AlSiCN (space group P3m1), neutral missing nitrogen atom (V(N)), μ_N at the N-rich limit; DFT-r2SCAN; formation energy E_f 5.21 eV
LaAgO2 (space group P63/mmc); HSE06+BSE (remark: doubtful); electron–hole binding energy of the lowest direct excitonic state 0.684 eV; BSE refractive index at 589 nm 2.273
β-Si3N4, Sn(i) migration, charge state 0; RPA+ on r2SCAN's orbitals (remark: this method missed its lab check); migration barrier along [0 0 1] 0.10 eV
CuAlCOCl4 (space group P-1), +0.5% uniaxial deformation along [100]; r2SCAN+D3(BJ); lattice parameter a 6.724 Å; b lattice parameter 6.905 Å; c-axis lattice parameter 8.484 Å; ρ 2.354 g cm⁻³; mean nearest-neighbour (NN) spacing 1.848 Å; shortest Cu–neighbor distance in the first coordination shell 1.802 Å [observed: CuAlCOCl4 (P-1): a = 6.875, b = 7.009, c = 8.736 Å (single crystal, 298 K, single-crystal X-ray diffraction, on the paper's own axes)]
In2Ga2As3Sb (space group Amm2); DFT-r2SCAN (remark: without LO-TO splitting); ω_max(Γ) 233 cm^-1
amorphous Ni52B40P8; DFT-r2SCAN (remark: a learned potential made the glass); harmonic lattice specific heat CV at 500 K 0.605 J g⁻¹ K⁻¹; harmonic lattice specific heat CV at 600 K 0.622 J g⁻¹ K⁻¹
Ba2CuIrO6 (space group I4/m), 300 K; DFT-r2SCAN; phonon frequency at which cumulative κ_lat reaches 50% of the total 57 cm^-1; phonon frequency at which cumulative κ_lat reaches 90% of the total 158 cm^-1
Ba2TeO5 (space group C2); DFT-HSE06; computed energy gap 4.11 eV
Na2MgTe2 (space group Ibam); DFT-r2SCAN; ρ 3.46 g cm⁻³; energy above the convex hull of competing phases 17 meV per atom; atomization energy per atom 2.77 eV/atom
HfRhPdPt (space group Pmmm); DFT-r2SCAN; B0 228 GPa
CsRbPtF6 (space group P-31c); DFT-HSE06; computed direct band gap 5.09 eV; computed band gap including spin-orbit coupling 4.79 eV; computed smallest direct gap including spin–orbit coupling (SOC) 4.79 eV
FeSi (space group Pm-3m), (211) slab, NSP calculation; DFT-r2SCAN; WF 4.85 eV
Fd-3m MgAl2O4(111) on Pnma SrCO3(001); r2SCAN+rVV10; separation work 2.07 J m⁻²; shortest film–substrate distance 1.80 Å; interface dipole 0.969 eV
P4/nmm LaCuOSe(101) on C2/c Lu2SiO5(11-1); r2SCAN+rVV10; separation work 1.32 J m⁻²; shortest film–substrate distance 2.12 Å; interface dipole -0.24 eV
Hf3Sn5S12 (space group Pm); r2SCAN+rVV10; ρ 5.30 g cm⁻³; energy above the convex hull of competing phases 6 meV per atom; atomization energy per atom 4.82 eV/atom
Mn5Fe2Pt7 (space group P4/mmm); DFT-PBEsol (remark: not the ground state); electronic density of states near the Fermi level (within about 0.4 eV) 0.787 states/eV per atom; degree of spin polarisation around EF -21.85 %; elastic constant C11 189.0 GPa; elastic constant C12 242.3 GPa; elastic constant C13 150.8 GPa; elastic constant C33 296.9 GPa
largely disordered BeIr gate electrode on amorphous ZrO2, with 2 O/nm² at the interface; r2SCAN with HSE06 band edges (remark: a learned potential made the glass; doubtful); hole injection barrier 3.432 eV
Li4SrP2 (space group R-3m), (10-11) slab; r2SCAN+rVV10; surface formation energy 0.71 J m⁻²
Sc2Se (space group Cmcm); DFT-r2SCAN; total magnetic moment per atom 0.00 μ_B/atom
NaCu4O(PO4)2Cl (space group P21/c); r2SCAN+U; NN P–O separation 1.52 Å; NN Cu–O separation 1.84 Å; NN Na–O separation 2.25 Å; NN Cu–Cl separation 2.45 Å
Cs2OsO2Cl4 (space group I4/mmm); DFT-HSE06; computed energy gap 3.10 eV
Hg2BeTe3 (space group Cc), temperature: 900, bands: hse06, carriers: electrons, doping: 19; AMSET without the carriers' screening of phonons (r2SCAN's bands fitted to HSE06's, with spin-orbit coupling); relative contribution of polar optical phonons to electron scattering in the pure crystal at 900 K 94 %; polar optical phonon scattering rate of electrons in the pure crystal at 900 K 89.8 per ps; AMSET n-type conductivity at 900 K for n = 10¹⁹ cm⁻³ 170 S/cm; n-type Seebeck coefficient S (10¹⁹ cm⁻³, 900 K, AMSET) -177 μV/K
Cu2HgGeSe2Te2 (space group C2), arsenic on the tellurium site (As(Te)), on 1 of 8 sublattice sites; DFT-r2SCAN; electronic density of states near the Fermi level (within about 0.4 eV) 0.290 states/eV per atom
Sn2O(CO3) (space group P212121); r2SCAN+SOC; valence-band spin-splitting energy 2 meV; conduction-band spin splitting 33 meV
RuRh2Ga4 (space group I4/mmm); DFT-r2SCAN; formation energy from the elements -0.55 eV/atom
Ni2In/Ge (110) Schottky contact; r2SCAN with HSE06 band edges (remark: this method failed its lab check); electron injection barrier 0.52 eV; hole injection barrier 0.13 eV
K5EuMo4O16 (space group P2/m); DFT-r2SCAN; distance to the convex hull 0.0 meV per atom; atomization energy per atom 5.24 eV/atom; ρ 3.78 g cm⁻³
NiSi/Si (110) Schottky contact, with interfacial Er; DFT-r2SCAN; interface energy per unit area 0.75 J m⁻²
ordered CdSe0.5Te0.5 (space group P-4m2); DFT-r2SCAN; computed energy gap 0.91 eV
MgGa2SiAs4 (space group I-42m), vanadium on the magnesium site; r2SCAN with HSE06 band edges (remark: further charges may be stable); emission bandwidth at 300 K for hole capture by a center of charge 0 0.25 eV
orthorhombic Ru2Si3, small electron polaron; DFT-r2SCAN (remark: no self-trapped carrier was found); polaron stabilization energy 0.00 eV
Ag2PaBr8 (space group C2/m); r2SCAN+rVV10; NN Ag–Br separation 2.56 Å; NN Pa–Br separation 2.70 Å